DFT results

| Compound | Space group | Case | experiment | Functional | Remark | Calculated band gap [eV] |
|---|---|---|---|---|---|---|
| TlPbPmBr6 | P-31c | - | - | r²SCAN+rVV10 | 4f levels left out | 3.8 |
| intermetallic Pd2CuSn | P4/mmm | under 6 GPa pressure | - | rev-vdW-DF2 | - | 0.0 |
| zinc blende aluminum monophosphide | F-43m | -0.5% (110) biaxial strain | unstrained AlP (F-43m): band gap = 2.45 eV (300 K, indirect absorption edge) | PBEsol | - | 1.4 |
| ZnBeSe2 (zinc beryllium selenide) | Cm | - | - | HSE06 | - | 3.5 |